Computed values

r2SCAN meta-GGA predicts that Cu5FeGa2 (P4/mmm, no. 123) has a volume-normalised absorption cross-section of a small spherical particle in water over 400–700 nm of 19 μm²/μm³ and a volume-normalised absorption cross-section of a small spherical particle in water over 700–1350 nm of 4.1 μm²/μm³.
As measured, Cd0.5Zn0.5Te (alloy, F-43m) has a thermal conductivity of 2.473 W/(m K) (295 K, photopyroelectric diffusivity and effusivity). r2SCAN+rVV10 gives ordered Cd0.5Zn0.5Te (Cm, no. 8) (at 300 K) a lattice thermal conductivity κL of 4.1 W m-1 K-1, a monoisotopic lattice thermal conductivity of 4.2 W m-1 K-1, a lattice contribution to the thermal conductivity with 100 nm grains of 2.3 W m-1 K-1, a thermal diffusivity due to phonons of 3.2 mm²/s, a CV/V of 1.29 MJ/(m³ K) and an anharmonic linewidth/frequency (heat-capacity-weighted, %) of 1.6.